According to r²SCAN+rVV10, amorphous Zr67Ti21Hf12 oxide (remark: a learned potential made the glass) has a harmonic heat capacity (100 K) of 0.171 J/(g K), a harmonic heat capacity (150 K) of 0.271 J/(g K), a harmonic heat capacity (200 K) of 0.350 J/(g K), a harmonic heat capacity (250 K) of 0.408 J/(g K), a harmonic heat capacity (300 K) of 0.451 J/(g K) and a harmonic heat capacity (400 K) of 0.504 J/(g K). At the HSE level, substitutional carbon on the oxygen site ($\mathrm{C_{O}}$) in BaTe$_{4}$O$_{9}$ (C2/c) (frac. coords [0.01, 0.5, 0.06], Wyckoff symbol 8f) (remark: further charges may be stable) shows a transition level above valence band (+4/+2) of 1.72 eV, a transition level below conduction band (+4/+2) of 2.58 eV, a transition level above valence band (+2/0) of 1.96 eV, a transition level below conduction band (+2/0) of 2.34 eV, a transition level above valence band (0/-2) of 2.53 eV and a transition level below conduction band (0/-2) of 1.77 eV. At the r²SCAN with HSE06 band edges level, an oxygen interstitial ($\mathrm{O_{i}}$) in 2H-AgCoO$_{2}$ (remark: further charges may be stable) shows a zero phonon line (hole capture at charge -1) of 2.43 eV, a relaxation energy (hole capture at charge -1) of 0.76 eV, an emission peak if radiative (hole capture at charge -1) of 1.67 eV and an emission width at 300 K (hole capture at charge -1) of 0.47 eV. At the r²SCAN level, La2CCl (R-3m) shows a volume of 24 Å³/atom. Measurements on La2CCl (R-3m) find a volume of 23.54 Å³/atom (diffraction). At the r²SCAN+U+rVV10 level, Cs2CuBr2Cl2 (Cmce) shows a field gradient Vzz (Cs) of 1.81 ×10²¹ V/m², a field gradient's asymmetry (Cs) of 0.02, a quadrupole coupling size (Cs) of 0.150 MHz, a highest NQR line (Cs) of 0.032 MHz, a field gradient Vzz (Cu) of -10.4 ×10²¹ V/m² and a field gradient's asymmetry (Cu) of 0.08. According to r²SCAN, LaRu3Si2 (P6/mmm) has an electrons per atom (filled shells, Si 3p) of 2.6 and a band centre from the Fermi level (filled shells, Si 3p) of -4.05 eV. At the r²SCAN level, BaMg$_{2}$Tl$_{2}$ (I4/mmm) shows a states at the Fermi level of 0.45 per eV per atom. At the r²SCAN with HSE06 band edges level, substitutional silicon on the vanadium site ($\mathrm{Si_{V}}$) in cubic HfV$_{2}$O$_{7}$ (Pa$\bar{3}$) (remark: further charges may be stable) shows an emission width at 300 K (electron capture at charge 0) of 0.70 eV.